DFT results

C₂HgN₂O₂ (space group Cmce, #64)
functional: GW (G0W0@HSE06)
theoretical min. direct gap: 6.497 eV
measured: optical gap = 4.4 eV (optical measurement)

Ca₂TlIO₆ (space group R3, #146)
functional: evGW0@PBEsol
theoretical min. direct gap: 4.637 eV

HP1-silicon(IV) sulfide (space group P2₁/c, #14), under uniaxial strain of -3.6% in the [001] direction
functional: HSE06+D3
theoretical min. direct gap: 4.532 eV
hole effective mass mh* harmonically averaged over directions: 1.407 m0
strain energy Es: 5.249 meV per atom
uniaxial stress σ (positive in tension): -1.793 GPa

Ge₂As₂Te₅ (space group P3̄m1, #164), under uniaxial strain of -2.25% in the [112̄0] direction
functional: vdW-DF2
theoretical min. direct gap: 0.608 eV